Simulation summary

| Compound | Space group | System | Theory | Remark | Result | measured |
|---|---|---|---|---|---|---|
| Pt2Si | I4/mmm | - | OFR2 | - | a-axis length 3.929 angstrom; unit-cell edge length c 5.960 angstrom | a = 3.933, c = 5.91 Å (α, ZrH2 type, at 34 at.% Si) |
| wurtzite MgTe | P6₃mc, hexagonal | - | HSE06 | - | a-axis length 4.579 angstrom; unit-cell edge length c 7.443 angstrom | a = 4.52, c = 7.33 Å (diffraction) |
| Cu₄PtSr | P6̄m2, hexagonal | - | r2SCAN | - | a-axis length 5.238 angstrom; unit-cell edge length c 4.099 angstrom; density 9.152 g/cm³; average nearest-neighbor distance 2.614 angstrom | - |
| FeV₄Ge₃ | I4/mcm, tetragonal | - | r2SCAN | - | a-axis length 9.490 angstrom; unit-cell edge length c 4.774 angstrom; density 7.377 g/cm³; average nearest-neighbor distance 2.478 angstrom; shortest interatomic contact 2.387 angstrom | - |
| Sc3CuSiS7 | P63 | - | r2SCAN | - | a-axis length 9.366 angstrom; unit-cell edge length c 5.791 angstrom; density 3.404 g/cm³; average nearest-neighbor distance 2.249 angstrom; shortest bond length from Cu to its first coordination sphere 2.176 angstrom; d_max from Cu to its first coordination shell 2.176 angstrom | - |
| Al₅Co₂ | R3̄m, rhombohedral | spins ferromagnetic | PBEsol | - | a-axis length 2.757 angstrom; unit-cell edge length c 43.70 angstrom; density 4.376 g/cm³; average nearest-neighbor distance 2.527 angstrom | Al5Co2 (P63/mmc): density = 4.329 g/cm³ (X-ray) |
| NbHf₂C₃ | P3̄m1, trigonal | - | r2SCAN | - | a-axis length 3.240 angstrom; unit-cell edge length c 7.945 angstrom; density 11.17 g/cm³; average nearest-neighbor distance 2.283 angstrom; shortest interatomic contact 2.265 angstrom | - |
| Y₆As₂Sb₃Bi | C2/m, monoclinic | - | r2SCAN | - | a-axis length 18.80 angstrom; b-axis length 4.307 angstrom; unit-cell edge length c 8.649 angstrom; density 6.128 g/cm³; average nearest-neighbor distance 2.985 angstrom; lattice angle β of the conventional cell 103.3 ° | - |
| chalcopyrite-type ZnSiP₂ | - | Pb-on-Si substitution, 10% Pb | HSE06 | - | a-axis length 5.429 angstrom; unit-cell edge length c 10.57 angstrom; average nearest-neighbor distance at the 4-coordinate dopant site 2.540 angstrom; per-atom volume change ΔV/V0 2.273 % | - |
| CrB-type PtHf | - | - | revPBE+D3 | - | a-axis length 3.319 angstrom; b-axis length 10.247 angstrom; unit-cell edge length c 4.291 angstrom | - |
| Sn2SSe2Te | Imm2 | Sb substituting for Sn (next to 1 S, 3 Se and 2 Te), 1 in 12 | r2SCAN | - | a-axis length 7.665 angstrom; b-axis length 8.014 angstrom; unit-cell edge length c 11.00 angstrom; average nearest-neighbor distance at the 6-coordinate dopant site 2.835 angstrom; per-atom volume change ΔV/V0 -0.097 % | - |
| Ga₃P₂As | P3m1, trigonal | -1.5% biaxial strain in the (0001) plane | r2SCAN | - | a-axis length 3.845 angstrom; unit-cell edge length c 9.627 angstrom; density 4.661 g/cm³; average nearest-neighbor distance 2.361 angstrom; shortest bond length from As to its first coordination sphere 2.393 angstrom; d_max from As to its first coordination shell 2.445 angstrom | - |
| Mo₃Ti₄ | C2/m, monoclinic | +3% biaxial strain in the (100) plane | r2SCAN | - | a-axis length 9.310 angstrom; b-axis length 4.604 angstrom; unit-cell edge length c 5.443 angstrom; density 6.873 g/cm³; average nearest-neighbor distance 2.609 angstrom; shortest bond length from Mo to its first coordination sphere 2.556 angstrom | - |
| orthorhombic CoYbO₃ | - | - | r2SCAN | - | a-axis length 5.405 angstrom; b-axis length 7.257 angstrom; unit-cell edge length c 5.033 angstrom; density 9.422 g/cm³; average nearest-neighbor distance 1.969 angstrom; shortest interatomic contact 1.907 angstrom | a = 5.415, b = 7.307, c = 5.086 Å (diffraction, on the paper's own axes) |
| B4C | Cm | - | revPBE+D3 | - | a-axis length 8.700 angstrom; b-axis length 5.561 angstrom; unit-cell edge length c 5.010 angstrom; interaxial angle β 118.68 ° | - |
| Ga₂SeTe₂ | Cm, monoclinic | Hg-on-Ga substitution (next to 1 Se and 3 Te), 1 in 12 | r2SCAN | - | a-axis length 13.79 angstrom; b-axis length 4.006 angstrom; unit-cell edge length c 5.993 angstrom; average nearest-neighbor distance at the 4-coordinate dopant site 2.765 angstrom; per-atom volume change ΔV/V0 0.707 % | - |
| Co₇Mo₆ mu phase | - | at 1.5 GPa | PBEsol | - | a-axis length 4.680 angstrom; unit-cell edge length c 25.09 angstrom; density 10.35 g/cm³; average nearest-neighbor distance 2.442 angstrom; shortest bond length from Co to its first coordination sphere 2.336 angstrom; d_max from Co to its first coordination shell 2.823 angstrom | Co7Mo6 (rhombohedral, R-3m) at ambient pressure: a = 4.762, c = 25.617 Å (X-ray diffraction) |
| Lu₂Si₂O₇ | P2₁/c, monoclinic | - | HSE06 | - | a-axis length 4.709 angstrom; b-axis length 10.66 angstrom; unit-cell edge length c 5.511 angstrom; density 6.258 g/cm³; average nearest-neighbor distance 1.731 angstrom; lattice angle β of the conventional cell 96.24 ° | Lu2Si2O7 (type C (monoclinic), C2/m): density = 6.02 g/cm³ (powder, 293 K, pycnometer) |
| TiCl₄ | P2₁/c, monoclinic | - | RPBE | it relaxed far from the starting structure | a-axis length 11.711 angstrom; b-axis length 7.522 angstrom; unit-cell edge length c 11.747 angstrom; interaxial angle β 103.45 ° | - |
| Sn₂Co₄CuMn | P4/mmm, tetragonal | +1.5% biaxial strain in the (001) plane | PBEsol | - | a-axis length 3.975 angstrom; unit-cell edge length c 12.95 angstrom; density 9.604 g/cm³; average nearest-neighbor distance 2.551 angstrom; shortest bond length from Sn to its first coordination sphere 2.550 angstrom; d_max from Sn to its first coordination shell 2.811 angstrom | - |
| WTaN₂ | Cmc2₁, orthorhombic | - | r2SCAN | - | a-axis length 5.746 angstrom; b-axis length 5.793 angstrom; unit-cell edge length c 5.030 angstrom; density 15.58 g/cm³; average nearest-neighbor distance 2.194 angstrom | - |
| CdCo₂Si | Cmmm, orthorhombic | - | r2SCAN | - | a-axis length 3.881 angstrom; b-axis length 3.877 angstrom; unit-cell edge length c 6.564 angstrom; density 8.689 g/cm³; average nearest-neighbor distance 2.432 angstrom; average bond length from Cd to its 14 closest atoms 2.841 angstrom | - |
| Ca2GaSi | Amm2 | - | r2SCAN | - | a-axis length 4.084 angstrom; b-axis length 4.439 angstrom; unit-cell edge length c 11.02 angstrom; density 2.958 g/cm³; average nearest-neighbor distance 2.824 angstrom | - |
| ordered HfS₁.₅Se₀.₅ | Pm, monoclinic | - | r2SCAN+D3(BJ) | - | a-axis length 5.978 angstrom; b-axis length 3.651 angstrom; unit-cell edge length c 6.320 angstrom; density 6.407 g/cm³; average nearest-neighbor distance 2.553 angstrom; lattice angle β of the conventional cell 90.13 ° | - |